We ran DFT (r2SCAN) on WNi₄Pt₅ (P4/mmm) and found that its bulk modulus B0 is 243 GPa.
When LiCaSb (Pnma) is calculated with DFT (r2SCAN), the volume is 24.6 Å^3/atom.
When Ta3SiC2 (P63/mmc) is calculated with DFT (r2SCAN), the computed band gap with SOC is 0.00 eV.
When CuBe₂AlTe₄ (I4̄) is calculated with hybrid DFT (HSE06), the computed direct gap Eg^dir is 2.39 eV and the computed band gap with SOC is 2.13 eV.
When ZnCo₂In (P4/mmm) is calculated with HSEsol, the lowest q = 0 optical phonon frequency ν_opt (minus sign if imaginary) is 113.8 cm^-1.
We ran LAK on ottemannite ditin trisulfide and found that its lattice parameter along the a axis is 9.375 Å, its lattice parameter b is 3.814 Å and its c lattice constant is 14.736 Å. Experiment gives Sn2S3 (Pnma) a = 8.878, b = 3.751, c = 14.02 Å (diffraction, on the paper's own axes).
We ran DFT (r2SCAN) on BaB12H12 (P31c) and found that its B–H nearest-neighbor distance is 1.20 Å and its Ba–H nearest-neighbor distance is 2.72 Å.
We ran r2SCAN+U on CdInNpCl₆ (P3̄1c) and found that its net magnetic moment μ is 0.44 μB per atom.
We ran DFT (r2SCAN) on BaCaSn₂O₆ (Pmn2₁) and found that its maximum e33 over all directions is 0.50 C m⁻², its largest longitudinal piezoelectric modulus d is 2.3 pC/N, its highest shear-mode piezoelectric charge coefficient is 3.1 pC/N, its magnitude of the hydrostatic piezoelectric strain constant is 1.1 pC/N, its maximum longitudinal piezoelectric voltage coefficient is 16.0 mV m/N and its max. coupling kt² is 0.6 %.
When amorphous Si65Na35 oxide is calculated with r2SCAN+rVV10 (remark: a learned potential made the glass), the optical dielectric constant is 2.20 and the static dielectric constant is 5.81.
When CaLaPdCu (Amm2) is calculated with MACE-MPA-0 (machine-learned potential), the lowest q = 0 optical phonon frequency ν_opt (minus sign if imaginary) is 77.81 cm^-1.
We ran r2SCAN+rVV10 on Ba2Sr2Au3 (I213) and found that its volume is 33.3 Å^3/atom.